At the DFT-r2SCAN level, Ta$_{4}$GeP [P4/mcc, No. 124] shows a volume of 16.1 Å³ per atom. At the r²SCAN+rVV10 level, Ba$_{4}$O$_{2}$Br$_{6}$ [P6$_{3}$mc, No. 186] shows a volume of 31.3 Å³ per atom. At the DFT-PBE level, CaAl$_{2}$Ge$_{2}$ (calcium aluminum germanide) [P$\bar{3}$m1, No. 164] shows a volume of 21.9 Å³ per atom. Experimentally, it has a volume of 21.68 Å³/atom (293 K, diffraction). According to DFT-r2SCAN, Re$_{2}$CoB$_{2}$ (rhenium cobalt boride) [Immm, No. 71] has a volume of 9.8 Å³ per atom. According to DFT-r2SCAN, CuMnVS4 [P-42c] has a volume of 25.2 Å³ per atom. According to DFT-r2SCAN, LiPdBe2 [F-43m] has a volume of 10.6 Å³ per atom. According to DFT-PBEsol, NaMoO2 [R-3m] has a volume of 10.2 Å³ per atom. According to r²SCAN+rVV10, NaAlTe2 [R-3m] has a volume of 26.7 Å³ per atom.